At the PBEsol+DMFT level, TiFe2In in P4/mmm, No. 123 shows a Sommerfeld coefficient of 32.868 mJ/(mol K²).
At the r2SCAN+rVV10 level, a-SbTe (atomic ratio Sb:Te = 48:52) (remark: a learned potential made the glass) shows a vibrational entropy (300 K) of 6.09 k_B per atom and a phonon zero-point energy of 16.8 meV per atom.
According to PBEsol+DMFT, linzhiite (FeSi2) has a Sommerfeld coefficient of 2.655 mJ/(mol K²).
According to r2SCAN+rVV10, RhV3Te8 in C2/m has an E_hull of 88 meV per atom, an energy of cohesion of 3.83 eV per atom, a density of states at the Fermi energy of 0.37 per eV per atom, a bare Sommerfeld coefficient of 10.3 mJ/(mol K²), a calculated density of 6.82 g/cm^3 and a formation energy with SOC of -0.440 eV per atom.
According to PBEsol+DMFT, Co3Ga in Cmcm has a Sommerfeld coefficient of 73.64 mJ/(mol K²).
At the PET-OMAD-S (machine-learned potential) level, TiPdSi in Pnma, No. 62 shows a softest optical mode frequency at q = 0 (negative if unstable) of 108.8 1/cm, an isotropically averaged linear thermal expansion coefficient (TEC) at 300 K of 8.985 ×10⁻⁶ K⁻¹, a macroscopic Grüneisen parameter at 300 K of 1.758, an isobaric heat capacity C_p at T = 300 K of 67.44 J/(mol K) and a S(298.15 K) of 76.95 J/(mol K).
At the r2SCAN+rVV10 level, BaAgAuSb2 in P4/nmm shows an E_hull of 0.0 meV per atom, an energy of cohesion of 3.60 eV per atom, a density of states at the Fermi energy of 0.36 per eV per atom, a bare Sommerfeld coefficient of 4.20 mJ/(mol K²), a calculated density of 8.56 g/cm^3 and a formation energy with SOC of -0.642 eV per atom.
According to PBEsol+DMFT, VMoNi12Ga2 in I4/mmm, No. 139 has a Sommerfeld coefficient of 32.18 mJ/(mol K²).
At the DFT-r2SCAN level, Ba2InGa4Ge3 in P-4m2, No. 115 shows an E_hull of 83 meV per atom, an energy of cohesion of 3.36 eV per atom, a density of states at the Fermi energy of 0.25 per eV per atom, a bare Sommerfeld coefficient of 5.9 mJ/(mol K²) and a calculated density of 6.16 g/cm^3.
At the DFT-r2SCAN level, Co5Al6 in Immm, No. 71 shows an E_hull of 47 meV per atom, an energy of cohesion of 4.57 eV per atom, a density of states at the Fermi energy of 0.31 per eV per atom, a bare Sommerfeld coefficient of 8.1 mJ/(mol K²) and a calculated density of 5.65 g/cm^3.
Experiment gives SrO (Fm-3m) a linear thermal expansion coefficient of 13.9 10⁻⁶/K (293 to 1473 K), a Grüneisen parameter of 1.74, a heat capacity of 45 J/(mol K) (298.15 K, evaluated compilation) and a standard entropy of 54.4 J/(mol K) (298 K). At the DFT (LDA) level, B1 SrO shows an isotropically averaged linear thermal expansion coefficient (TEC) at 300 K of 11.27 ×10⁻⁶ K⁻¹, a macroscopic Grüneisen parameter at 300 K of 1.558, an isobaric heat capacity C_p at T = 300 K of 45.30 J/(mol K) and a S(298.15 K) of 53.18 J/(mol K).
At the DFT-r2SCAN level, ZrNi metallic glass (atomic ratio Zr:Ni = 76:24) (remark: a learned potential made the glass) shows a vibrational entropy (300 K) of 4.67 k_B per atom and a phonon zero-point energy of 25.0 meV per atom.
At the DFT-r2SCAN level, α-WB in I41/amd, No. 141 shows a specific heat c at T = 300 K of 0.197 J g⁻¹ K⁻¹ and an electronic contribution to the heat capacity of 0.4 J/(mol K).
According to DFT-r2SCAN, Ca2Ir in I4/mcm, No. 140 has an E_hull of 53 meV per atom, an energy of cohesion of 4.08 eV per atom, a density of states at the Fermi energy of 0.53 per eV per atom, a bare Sommerfeld coefficient of 3.72 mJ/(mol K²), a calculated density of 5.99 g/cm^3 and a formation energy with SOC of -0.294 eV per atom.
According to r2SCAN+rVV10, amorphous Sn68Zn32 oxide (remark: a learned potential made the glass) has a vibrational entropy (300 K) of 2.48 k_B per atom and a phonon zero-point energy of 66.0 meV per atom.
At the r2SCAN, harmonic level, TiV2C2 in Immm, No. 71 (element: C) shows a ratio of upper to lower edge energy of the lowest-energy phonon gap with the r2SCAN meta-GGA (taken as 1 if gapless) of 1.57, a r2SCAN ZPE of 79.9 meV per atom, a lattice vibrational entropy (r2SCAN, T = 298 K) of 73.0 J/(mol K), a C phonon band center from r2SCAN of 641 1/cm, a r²SCAN average force constant of carbon of 300 N/m and a r2SCAN rms vibrational amplitude of C per Cartesian direction at 0 K of 0.0491 Å.
According to r2SCAN+U, Y5Co2O12 in P1, No. 1 has a vib. entropy (50 K) of 13 J/(mol K), a vib. entropy (100 K) of 65 J/(mol K), a vib. entropy (200 K) of 201 J/(mol K), a vib. entropy (298 K) of 332 J/(mol K), a vib. entropy (600 K) of 618 J/(mol K) and a vib. entropy (1000 K) of 849 J/(mol K).
At the DFT-r2SCAN level, BaSrCaSeO6 in F-43m, No. 216 shows a heat capacity at 50 K and constant volume of 44 J/(mol K), a heat capacity at 100 K and constant volume of 94 J/(mol K), a heat capacity at 200 K and constant volume of 159 J/(mol K), a heat capacity at 298 K and constant volume of 196 J/(mol K), a heat capacity at 600 K and constant volume of 233 J/(mol K) and a heat capacity at 1000 K and constant volume of 243 J/(mol K).
According to r2SCAN+rVV10, a-Zr–Ti–Ta–Lu–O (14.7 at.% Zr, 8.8 at.% Ti, 6.8 at.% Ta, 2.3 at.% Lu and 67.4 at.% O) (remark: a learned potential made the glass) has a vibrational entropy (300 K) of 2.26 k_B per atom and a phonon zero-point energy of 70.5 meV per atom.
According to r2SCAN+rVV10, a-BN:H (45 at.% B, 40 at.% N and 15 at.% H, density 2.411 g/cm³) (remark: a learned potential made the glass) has a vibrational entropy (300 K) of 0.728 k_B per atom and a phonon zero-point energy of 168 meV per atom.
At the PBEsol+DMFT level, MgCo2Al3 in P4/mmm, No. 123 (using the MgRu2Al3 cell parameters) shows a Sommerfeld coefficient of 20.802 mJ/(mol K²).
At the harmonic phonons (r2SCAN, with PBEsol+U's Born charges) level, Li2Ni19Si6O32 in R3m, No. 160 shows a lattice vibrational entropy (r2SCAN, T = 298 K) of 926 J/(mol K), a r²SCAN-calculated harmonic lattice heat capacity C_v at 298 K of 1068 J/(mol K), a r2SCAN frequency of the highest-lying Γ phonon before the LO-TO correction of 1007 1/cm, a largest-magnitude imaginary frequency in the r2SCAN phonon spectrum (shown as negative, 0 if none) of 0 1/cm, a lowest Γ-point optical phonon frequency (r2SCAN, negative if imaginary) of 69 1/cm and a mean vibrational frequency from the r²SCAN functional of 404 1/cm.
At the PBEsol+DMFT level, ZrNiGe in P4/nmm shows a Sommerfeld coefficient of 5.007 mJ/(mol K²).
At the DFT-r2SCAN level, NiPdAu in P4/nmm, No. 129 shows an E_hull of 61 meV per atom, an energy of cohesion of 4.07 eV per atom, a density of states at the Fermi energy of 0.54 per eV per atom, a bare Sommerfeld coefficient of 3.81 mJ/(mol K²), a calculated density of 13.92 g/cm^3 and a formation energy with SOC of -0.016 eV per atom.
According to DFT-r2SCAN, Ni5AgGa4 in P4/mmm, No. 123 has an E_hull of 82 meV per atom, an energy of cohesion of 4.01 eV per atom, a density of states at the Fermi energy of 0.44 per eV per atom, a bare Sommerfeld coefficient of 10.3 mJ/(mol K²) and a calculated density of 9.19 g/cm^3.
According to r2SCAN+U, 9R-CsNiF3 has a heat capacity at 50 K and constant volume of 30.0 J/(mol K), a heat capacity at 100 K and constant volume of 63.5 J/(mol K), a heat capacity at 200 K and constant volume of 98.5 J/(mol K), a heat capacity at 298 K and constant volume of 111.5 J/(mol K), a heat capacity at 600 K and constant volume of 121.0 J/(mol K) and a heat capacity at 1000 K and constant volume of 123.5 J/(mol K).
At the PBEsol+DMFT level, CrB4 in Pnnm, No. 58 shows a Sommerfeld coefficient of 1.285 mJ/(mol K²).
According to DFT-r2SCAN, DyFe6Ge6 in Cmcm has an E_hull of 0.0 meV per atom, a density of states at the Fermi energy of 0.35 per eV per atom, a bare Sommerfeld coefficient of 10.8 mJ/(mol K²), a calculated density of 8.38 g/cm^3 and a net moment of the non-4f electrons of 0.00 μB per formula unit.
According to DFT-r2SCAN, Ag3ZnAl2 in Imma, No. 74 has an E_hull of 51 meV per atom, an energy of cohesion of 2.87 eV per atom, a density of states at the Fermi energy of 0.28 per eV per atom, a bare Sommerfeld coefficient of 3.90 mJ/(mol K²) and a calculated density of 7.65 g/cm^3.
According to DFT-r2SCAN, ε1-Cu3Ge has a vib. entropy (50 K) of 13.6 J/(mol K), a vib. entropy (100 K) of 48.8 J/(mol K), a vib. entropy (200 K) of 105.6 J/(mol K), a vib. entropy (298 K) of 142.8 J/(mol K), a vib. entropy (600 K) of 210.8 J/(mol K) and a vib. entropy (1000 K) of 261.6 J/(mol K).
In experiments on LaIn3 (AuCu3 type, Pm-3m), the Sommerfeld coefficient is 6.28 mJ/(mol K²). According to DFT-r2SCAN, LaIn3 in P63/mmc, No. 194 has an E_hull of 0.0 meV per atom, an energy of cohesion of 3.38 eV per atom, a density of states at the Fermi energy of 0.33 per eV per atom, a bare Sommerfeld coefficient of 3.08 mJ/(mol K²) and a calculated density of 7.40 g/cm^3.
At the r2SCAN, harmonic level, Zn2InAsN4 in I-42m, No. 121 shows a ratio of upper to lower edge energy of the lowest-energy phonon gap with the r2SCAN meta-GGA (taken as 1 if gapless) of 1.44, a r2SCAN ZPE of 71.5 meV per atom and a lattice vibrational entropy (r2SCAN, T = 298 K) of 152.0 J/(mol K).